Calculated properties

According to DFT (r2SCAN), FeCo₂AuN [#123] has a lightness (L*) of 76, an a* (CIELAB colour) of 0.00, a b* coordinate in CIELAB colour space of 2 and a CIELAB chroma C* of 2.
At the DFT (r2SCAN) level, ordered In₀.₅Ga₁.₅O₃ [#8] shows a slope of E_g(T) at T = 300 K of -0.82 meV/K, a ΔE_g(ZPR) of -446 meV, a band-gap renormalisation ΔE_g at T = 300 K of -596 meV, a thermal shift of the energy gap on going from 0 to 300 K of -150 meV and an isotropic average of the electronic dielectric tensor of 3.90.
According to r2SCAN with HSE06's shift, amorphous Sn₉As₁₅Te₇Se₆₉ (at.%) (remark: a learned potential made the glass) has a refractive index at a wavelength of 1550 nm of 2.970.
At the DFT (PBEsol) level, hexagonal diamond Si [#194] (ε = +1% along [0001], all other strain components zero) (remark: without LO-TO splitting) shows a maximum zone-center phonon frequency (no LO-TO splitting) of 500 cm^-1. When unstrained Si (4-layer polytype, P63/mmc) is measured, the highest zone-centre phonon is 516 cm⁻¹ (powder, Raman at room temperature).
According to DFT (r2SCAN), ThRh₂Cu [#123] has a theoretical bandgap energy of 0.00 eV.
At the DFT (r2SCAN) level, YPdIn₆ [#123] shows an ε_2^inter(0.5 eV) of 69, an ε_2^inter(0.75 eV) of 65, an ε_2^inter(1 eV) of 46, an ε_2^inter(1.25 eV) of 34, an ε_2^inter(1.5 eV) of 34 and an ε_2^inter(2 eV) of 34.
According to DFT (r2SCAN), BaZn2V2O8 [R-3] has an incompressibility of 77 GPa.
According to DFT (r2SCAN), La3Ag3Al8 [Immm] has a number of electrons in occupied 5d states per La atom of 2.4, a barycentre of the filled part of the La 5d band referenced to the Fermi energy of -2.36 eV, a number of electrons in occupied 4f states per La atom of 0.1, a barycentre of the filled part of the La 4f band referenced to the Fermi energy of -1.79 eV, a number of electrons in occupied 4d states per Ag atom of 9.7 and a barycentre of the filled part of the Ag 4d band referenced to the Fermi energy of -5.48 eV.
At the DFT (r2SCAN) level, YNiIrSi2 [I-4m2] shows a total magnetic moment per atom of 0.00 μ_B/atom.
According to r2SCAN+rVV10, the (105) surface of Y3SbTe2 [Immm] has a γ_surf of 0.72 J/m^2.
According to r2SCAN+rVV10 with HSE06 band edges, F substituting for Te in ordered Sn₀.₅Ge₀.₅Te [#160] (3a (0, 0, 0.78), allowed μ_i giving the lowest defect ΔH_f) (remark: further charges may be stable) has a formation energy at the VBM for charge state +1 of 1.22 eV and a formation energy at the VBM for charge state -1 of 1.33 eV.
At the r2SCAN+rVV10 level, Na₃EuBr₆ [#146] shows a width of the fully spin-polarized energy window below the VBM of 0.24 eV and an energy of the other spin channel's band edge above the conduction band minimum of 4.31 eV.
At the r2SCAN with HSE06 band edges level, Mg on Sc's site in Sc2In4O9 [P-3c1] (remark: further charges may be stable) shows a number of unpaired spins in charge state 0 of 1 and a number of unpaired spins in charge state -1 of 0.00.
At the HSE06+D3(BJ) level, C₂H₆Se₆ [#14] (6 GPa) shows an average volume per atom of 13.1 Å^3/atom.
According to hybrid DFT (HSE06), Sn substituting for In in InAsS₄ [#82] has a trap level E_t − E_v (-1/+1) of 2.02 eV and a trap depth E_c − E_t (-1/+1) of 0.92 eV.
According to r2SCAN+rVV10, ordered NbSe₁.₅S₀.₅ [#156] has an EFG tensor eigenvalue V_zz for S of -2.58 ×10²¹ V/m², a η_Q(S) of 0.00, a magnitude of the S quadrupole coupling constant of 4.33 MHz and a highest pure quadrupole resonance frequency of sulfur of 2.17 MHz.
At the DFT (r2SCAN) level, CaPuTiO₆ [#163] shows a saturation magnetisation μ_0M_s of 0.19 T.
According to MACE-MPA-0 (machine-learned potential), CrIr₂Sn [#225] has an average volume per atom of 15.6 Å^3/atom.
At the DFT (r2SCAN) level, a (10-10)-oriented MgY₂Rh₃ surface [#164] (t_film = 8.1 Å) shows a D(E) averaged from about 0.2 eV below to about 0.2 eV above E_F of 0.430 states/eV per atom.
According to r2SCAN+rVV10, As₂SeS₂ [#166] has a normalized first moment of the occupied S 3p projected density of states about the VBM of -3.22 eV.
According to DFT (r2SCAN), ordered Mg₀.₅Zn₀.₅Ir [#12] has an ε_2^inter(3 eV) of 13 and an ε_2^inter(5 eV) of 7.3.
At the DD-r2SCANH with spin-orbit coupling level, Ca₂Sn₃O₈ [#12] shows a theoretical bandgap energy of 5.77 eV.
At the r2SCAN+rVV10 level, Rb₂CuCrS₄ [#70] shows an average volume per atom of 25.6 Å^3/atom.
According to PBE0, CsAsF4 [P21] has a theoretical direct band gap of 7.04 eV, a volumetric mass density of 3.54 g/cm^3 and an E_compound − E_competing phases of -30 meV atom⁻¹.